Computed values

formula & space group & theory & remark & result & observed \\
\hline
LiMnTiO$_{4}$ & P4$_{3}$22 & r²SCAN+U & - & maximum local magnetic moment 3.33 μ_B; saturation magnetization 0.00 T; ferromagnetic stabilization energy relative to the lowest competing magnetic order -14 meV per magnetic atom & - \\
Cr$_{2}$RuS$_{5}$ & Cm & r²SCAN+rVV10 & - & maximum local magnetic moment 2.69 μ_B; saturation magnetization 0.13 T; ferromagnetic stabilization energy relative to the lowest competing magnetic order -66 meV per magnetic atom & - \\
La$_{2}$O & Fd$\bar{3}$m & r2SCAN & - & maximum local magnetic moment 0.12 μ_B; saturation magnetization 0.18 T; unsigned degree of spin polarisation at E$_{F}$ 9 % & - \\
Mn2CuGa & P4/mmm & r2SCAN & - & maximum local magnetic moment 3.73 μ_B; saturation magnetization 0.00 T; unsigned degree of spin polarisation at E$_{F}$ 0.00 %; ferromagnetic stabilization energy relative to the lowest competing magnetic order -13 meV per magnetic atom & - \\
RbFeSiO$_{4}$ & C2 & r2SCAN & - & maximum local magnetic moment 3.49 μ_B; saturation magnetization 0.00 T; ferromagnetic stabilization energy relative to the lowest competing magnetic order -419 meV per magnetic atom & - \\
SrVO3 & P4mm & HSE06 & - & maximum local magnetic moment 0.71 μ_B; saturation magnetization 0.00 T & - \\
Mn$_{2}$MoF$_{7}$ & C222$_{1}$ & r²SCAN+U & - & maximum local magnetic moment 4.26 μ_B; saturation magnetization 0.00 T; ferromagnetic stabilization energy relative to the lowest competing magnetic order -15 meV per magnetic atom & - \\
α-Gd$_{2}$S$_{3}$ & - & HSE06 & - & maximum local magnetic moment 7.00 μ_B; ferromagnetic stabilization energy relative to the lowest competing magnetic order -1 meV per magnetic atom & - \\
Ta$_{6}$Co$_{16}$Si$_{7}$ G phase & - & r2SCAN & the magnetic order is undecided & maximum local magnetic moment 1.11 μ_B; saturation magnetization 0.00 T; unsigned degree of spin polarisation at E$_{F}$ 0.00 %; ferromagnetic stabilization energy relative to the lowest competing magnetic order -9 meV per magnetic atom & - \\
ThCr$_{2}$Si$_{2}$ & I4/mmm & r2SCAN & - & maximum local magnetic moment 3.01 μ_B; saturation magnetization 0.00 T; unsigned degree of spin polarisation at E$_{F}$ 0.00 %; ferromagnetic stabilization energy relative to the lowest competing magnetic order -333 meV per magnetic atom & ordered moment 1.2 μB (for Cr, give or take 0.15, at 1.5 K, by neutron diffraction, on a powder) \\
BiCuVO$_{6}$ & P1 & r²SCAN+rVV10 & - & maximum local magnetic moment 0.58 μ_B; saturation magnetization 0.02 T; unsigned degree of spin polarisation at E$_{F}$ 39 % & - \\
TiGeMoO$_{6}$ & C2/m & r²SCAN+U & - & maximum local magnetic moment 0.73 μ_B; saturation magnetization 0.00 T; ferromagnetic stabilization energy relative to the lowest competing magnetic order -151 meV per magnetic atom & - \\
Ni$_{2}$PdTe$_{4}$ & Fd$\bar{3}$m & r2SCAN & - & maximum local magnetic moment 0.19 μ_B; saturation magnetization 0.03 T; unsigned degree of spin polarisation at E$_{F}$ 12 %; ferromagnetic stabilization energy relative to the lowest competing magnetic order 4 meV per magnetic atom & - \\
Mn$_{8}$Co$_{16}$Si$_{7}$B & Fm$\bar{3}$m & r2SCAN & - & maximum local magnetic moment 3.09 μ_B; saturation magnetization 1.33 T; unsigned degree of spin polarisation at E$_{F}$ 100 %; ferromagnetic stabilization energy relative to the lowest competing magnetic order 92 meV per magnetic atom & - \\
beta′-LiNiPO$_{4}$ & - & r²SCAN+U+rVV10 & - & maximum local magnetic moment 1.73 μ_B; saturation magnetization 0.00 T; ferromagnetic stabilization energy relative to the lowest competing magnetic order -7 meV per magnetic atom & LiNiPO4 (olivine, Pnma): ordered moment 2.2 μB (for Ni) \\
orthorhombic FeB$_{4}$ & - & r2SCAN & the magnetic order is undecided & maximum local magnetic moment 0.14 μ_B; saturation magnetization 0.06 T; unsigned degree of spin polarisation at E$_{F}$ 58 %; ferromagnetic stabilization energy relative to the lowest competing magnetic order 2 meV per magnetic atom & - \\